[DFT-r2SCAN] monoclinic zinc diarsenide: atomic volume = 23.3 Å3/atom [expt.: volume = 23.29 Å³/atom (diffraction)]
[DFT (LDA)] CdSb (cadmium monoantimonide) (Pbca): atomic volume = 27.4 Å3/atom [expt.: volume = 28.46 Å³/atom (diffraction)]
[DFT-r2SCAN] Cu2Ga2Se3Te (C2): atomic volume = 23.1 Å3/atom
[rVV10] SnBr3 (C2/m): atomic volume = 38.5 Å3/atom
[DFT-HSE06] RaCo2F6 (Fm-3m): atomic volume = 15.2 Å3/atom
[rVV10] NbS2 (niobium disulphide) (R-3m), under biaxial strain of +2.4% in the (0001) plane: atomic volume = 21.1 Å3/atom
[r²SCAN+rVV10] LaAs5O9 (Cm): atomic volume = 16.4 Å3/atom
[MACE-MPA-0 (machine-learned potential)] Rh2Ga2Ge (P-3m1): atomic volume = 16.1 Å3/atom
[BEEF-vdW] YPt3B (P4mm): atomic volume = 16.3 Å3/atom
[r²SCAN+U] BaEu2VO5 (Immm): atomic volume = 14.5 Å3/atom
[DFT-r2SCAN] Nb5Sn2Ge (I4/mcm): atomic volume = 18.3 Å3/atom
[DFT-r2SCAN] TaB6 (P3m1): atomic volume = 8.6 Å3/atom
[DFT-r2SCAN] Hf2TiPt4Sb4 (I-42m): atomic volume = 22.4 Å3/atom
[AM05] TiNb2Si2C5 (P3m1): atomic volume = 12.3 Å3/atom
[DFT-r2SCAN] Ag2CoSn3Se8 (R-3m): atomic volume = 24.4 Å3/atom
[r²SCAN+rVV10] FrGdZnTe3 (Cmcm): atomic volume = 36.8 Å3/atom
[DFT-r2SCAN] Sr2InO3F (P4/nmm): atomic volume = 15.7 Å3/atom
[DFT-HSE06] ZrCoSi3 (Cmmm): atomic volume = 14.7 Å3/atom
[DFT-r2SCAN] Ca2HfZrSbP3 (Pm), under biaxial strain of -0.5% in the (001) plane: atomic volume = 22.7 Å3/atom
[DFT-r2SCAN] Y3Ge6N11 (P4bm): atomic volume = 13.4 Å3/atom
[DFT-r2SCAN] Y3RhIr2In3 (P-62m): atomic volume = 21.1 Å3/atom
[AM05] TiIn3 (I4/mmm): atomic volume = 20.7 Å3/atom
[DFT-PBEsol] CsK2Ag2H5 (C2/m): atomic volume = 18.1 Å3/atom
[PET-OMat-S (machine-learned potential)] SrCaFe4Ge4 (Cmmm): atomic volume = 17.5 Å3/atom
[r²SCAN+D4] C4H8N10S8 (P-1): atomic volume = 13.5 Å3/atom
[MACE-MPA-0 (machine-learned potential)] PbSnSSe (P2/m), under biaxial strain of +1.6% in the (010) plane: atomic volume = 28.2 Å3/atom
[OFR2] TiRuAl2 (P4/mmm): atomic volume = 14.7 Å3/atom
[DFT-r2SCAN] Cu3Zn7 (C2/m): atomic volume = 13.0 Å3/atom
[DFT-r2SCAN] SiO2 (Cc), -0.8% biaxial strain in the (010) plane: atomic volume = 14.8 Å3/atom [expt.: unstrained SiO2 (Cc): volume = 14.74 Å³/atom (diffraction)]
[DFT-PBEsol] BaYMn4P4 (P4/mmm), under 1.5 GPa: atomic volume = 15.7 Å3/atom
[DFT-r2SCAN] Mn2Ru (Fd-3m): atomic volume = 13.2 Å3/atom
[r²SCAN+U] K2NiCl2F2 (C2/m): atomic volume = 20.2 Å3/atom